crystal	space group	case	theory	remark	result	observed
tetragonal RuAl8	I4/mmm	-	r2SCAN meta-GGA	-	Ru-site Vzz 2.07 ×10²¹ V/m²; η of the EFG at Ru 0.00; abs(CQ) for Ru 23.0 MHz; highest Ru NQR frequency 6.90 MHz	-
tetragonal BaAgAs	I41md	-	r²SCAN+rVV10	-	volume 27.4 Å³ per atom	BaAgAs (P63/mmc): volume = 27.32 Å³/atom (diffraction)
orthorhombic Cs2AgCaBr5	Cmc21	-	r²SCAN+rVV10	-	number of electrons in occupied 5p states per Cs atom 6.0; Cs 5p-band center vs. VBM (occupied states) -7.12 eV; number of electrons in occupied 4d states per Ag atom 9.9; Ag 4d-band center vs. VBM (occupied states) -2.06 eV; number of electrons in occupied 4p states per Br atom 5.7; Br 4p-band center vs. VBM (occupied states) -1.90 eV	-
B4 ZnO	-	Va_Zn-N_O pair	HSE06 hybrid DFT	N_O–v_Zn(+3) can rearrange into a lower defect; N_O–v_Zn can rearrange into a lower defect	(3+/+) defect level above the top of the valence band 1.20 eV; (3+/+) defect level below the bottom of the conduction band 1.33 eV	-
trigonal ordered Mg0.8Cd0.2Se	P3m1	-	r²SCAN with spin–orbit coupling	-	magnitude of the valence-band spin splitting 0.00 meV; magnitude of the conduction-band spin splitting 0.00 meV; conduction-band spin-splitting constant α 0.08 eV Å	-
trigonal Zr2NiZn6	P-3m1	-	r2SCAN meta-GGA	-	Zr-site Vzz 4.98 ×10²¹ V/m²; η of the EFG at Zr 0.00; abs(CQ) for Zr 21.2 MHz; highest Zr NQR frequency 6.35 MHz; Ni-site Vzz -0.13 ×10²¹ V/m²; η of the EFG at Ni 0.00	-
orthorhombic Ac3CBi	Pnma	-	r2SCAN meta-GGA	-	magnetization M 0.00 μB/atom	-
hexagonal La10RuAl3	P63/mmc	-	r2SCAN meta-GGA	-	average Bader charge of La 0.63 e; average Bader charge of Ru -1.97 e; average Bader charge of Al -1.39 e	-
hexagonal Ba3Hg5	P63/mcm	-	r²SCAN, from the optical spectrum	-	plasma frequency ωp of the free electrons 2.64 eV	-
trigonal Mn4Co4Ni	P-3m1	(01-11) facet	r2SCAN meta-GGA	-	surface formation energy 1.85 J m⁻²	-
monoclinic TaO2	P21/c	-	MS0	-	formation energy -2.69 eV atom⁻¹	-
orthorhombic Ni4Pd	Immm	-	r2SCAN meta-GGA	-	formation energy 0.04 eV atom⁻¹	-
orthorhombic LaBO3(100)/monoclinic AsS2(100) interface	-	-	r²SCAN+rVV10	-	interfacial work of separation 0.43 J m⁻²; shortest interatomic distance across the interface 1.86 Å; interfacial dipole -0.72 eV	-
tetragonal CS2	P42/mnm	under 6 GPa pressure	PET-OMAD-S+D3(BJ) (machine-learned potential)	without LO-TO splitting	highest optical phonon frequency at Γ 1523 cm^-1	CS2 (Cmce) at ambient pressure: highest zone-centre phonon = 1530 cm⁻¹ (ATR infrared)
orthorhombic FeP2(001)/rhombohedral CaPtF6(01-12) interface	-	-	r²SCAN+rVV10	-	interfacial work of separation 0.76 J m⁻²; shortest interatomic distance across the interface 1.93 Å; interfacial dipole -0.94 eV	-
Sr(NH3)2I2	C2/m	-	r²SCAN+rVV10	-	electron DOS effective mass 0.38 m0; 300 K effective density of conduction-band states NC 6e+18 cm⁻³; energy separation to the next conduction band 0.55 eV; hole effective mass 2.2 m0; hole DOS effective mass 3.7 m0; hole effective density of states (Nv) at 300 K 1.8e+20 cm⁻³	-
ScTaCo6	Fm-3m	double counting: fixed, bands: pbesol, kelvin: 600	PBEsol+DMFT at 600 K with a fixed double counting	-	proportion of states on the magnetic ions at the poorer edge of the DMFT band gap, defined as 0 if the gap is absent or set by a broad band 0.00 %	-
monoclinic Rb2Hg2TeO6	C2/m	-	r2SCAN meta-GGA	-	minimum tellurium–oxygen bond distance d_min 1.95 Å; minimum mercury–oxygen bond distance d_min 2.32 Å; minimum rubidium–oxygen bond distance d_min 2.86 Å	-
orthorhombic CaTh3N4	Cmmm	-	r²SCAN+rVV10	-	volume 16.8 Å³ per atom	-
rhombohedral ordered CoGe0.25Si0.75	R3	-	r2SCAN meta-GGA	-	G 119 GPa; Young's modulus 304 GPa	-
triclinic C9H4Cl3IO	P-1	-	r²SCAN+rVV10	-	Pugh ratio (K/G) 2.16; vl 2.83 km/s; shear wave velocity 1.51 km/s; mean acoustic wave velocity 1.69 km/s; θ_Debye 205 K; minimum lattice thermal conductivity 0.54 W/(m·K)	-
orthorhombic Mg2Ir2B	Immm	-	r2SCAN meta-GGA	-	Mg-site Vzz -1.66 ×10²¹ V/m²; η of the EFG at Mg 0.50; abs(CQ) for Mg 7.97 MHz; highest Mg NQR frequency 2.29 MHz; B-site Vzz 2.49 ×10²¹ V/m²; η of the EFG at B 0.23	-
hexagonal HfIrSn	P-62m	(20-21) facet	r2SCAN meta-GGA	-	surface formation energy 1.52 J m⁻²	-
rhombohedral Ni3AgCu2Sn2	R3m	-	DFT (PBEsol)	-	formation energy -0.04 eV atom⁻¹	-